Calculated properties

compound & symmetry & system & theory & remark & mean atomic volume [Å³/atom] & lab value \\
\hline
LiVAu₆ & Fm3̄m, #225 & - & r2SCAN meta-GGA & - & 16.7 & - \\
Nb3B4 & Immm & -1% biaxial strain in the (100) plane & HSE06 hybrid DFT & - & 10.2 & unstrained Nb3B4 (Immm): volume 10.97 Å³/atom (diffraction) \\
Cs7Li4TlTa4O16 & P1 & - & r2SCANh & - & 20.3 & - \\
Ag₂Cu₃Al₂ & C2/m, #12 & - & HSE06 hybrid DFT & - & 14.3 & - \\
YAu₄Ag₂ & I4/mmm, #139 & - & PET-OMAD-S (machine-learned potential) & - & 18.7 & - \\
Ta₂Co₃Ir & R3̄m, #166 & - & r2SCAN meta-GGA & - & 13.7 & - \\
C₂HCl₅ & Pnma, #62 & +1.6% [001] uniaxial strain & r2SCAN+D3(BJ) & - & 21.3 & - \\
Y1.875Sb0.125O3 & Ia-3 & random alloy & r2SCAN meta-GGA & - & 15.0 & - \\
Li₄RhH₆ & R3̄c, #167 & - & r2SCAN meta-GGA & - & 8.6 & - \\
Mo2Pd4Pt3 & P-1 & - & r2SCAN meta-GGA & - & 15.0 & - \\
YAlSi & Cmcm, #63 & - & revTPSS & - & 19.3 & volume 19.57 Å³/atom (diffraction) \\
Ba2La4CuPtO10 & Cmmm & - & r2SCAN meta-GGA & - & 15.5 & - \\
Pd₆Cu₅Al & Cmmm, #65 & - & r2SCAN meta-GGA & - & 13.3 & - \\
CrAl₄ & I4/m, #87 & - & DFT (PBEsol) & - & 14.3 & - \\
BeZn₃S₄ & I4̄2m, #121 & - & r2SCAN meta-GGA & - & 18.1 & - \\
UNi₂Si₂ & I4/mmm, #139 & - & r2SCAN meta-GGA & - & 14.9 & volume 15.01 Å³/atom (diffraction) \\
Ba₅Si₄ & C2/m, #12 & - & r2SCAN meta-GGA & - & 33.6 & - \\
TaFeSi & P6̄2m, #189 & - & r2SCAN meta-GGA & - & 13.6 & - \\
KSnPS₄ & P2₁/c, #14 & - & r2SCAN meta-GGA & - & 26.9 & volume 24.97 Å³/atom (100 K, diffraction) \\
AgMg₂GaSe₄ & I4̄2m, #121 & - & r2SCAN+rVV10 & - & 25.2 & - \\
K₄Ce₃AcSe₈ & R3̄m, #166 & - & r2SCAN+rVV10 & - & 31.8 & - \\
Sn₄Te₄SeS & P2/m, #10 & - & DFT-LDA & - & 27.8 & - \\
Cu₂HgSnTe₃Se & Cm, #8 & - & HISS & - & 28.6 & - \\
HfS₃ & P2₁/m, #11 & -4.5% [010] uniaxial strain & MACE-MPA-0+D3(BJ) (machine-learned potential) & doubtful & 19.2 & - \\
LaAgSnTe₃ & Cmcm, #63 & - & r2SCAN+rVV10 & - & 31.2 & - \\
Li₂NpMoO₆ & R3, #146 & - & r2SCAN meta-GGA & - & 11.4 & - \\
MgPdIn & Pnma, #62 & - & r2SCAN meta-GGA & - & 18.6 & - \\
AgAu₃In & C2/c, #15 & - & vdW-DF-cx & - & 17.8 & - \\
WPtS₄ & P3̄m1, #164 & - & GFN1-xTB (tight binding) & doubtful: it relaxed to a cell whose proportions differ from the given one's by over 8% & 16.6 & - \\
C₈H₁₅N₃S & P1̄, #2 & - & r2SCAN+rVV10 & - & 8.6 & - \\
La₅BiAs₄ & R3̄m, #166 & - & r2SCAN+rVV10 & - & 30.7 & - \\
CoNiCu & P4/nmm, #129 & - & DFT (PBEsol) & - & 10.7 & - \\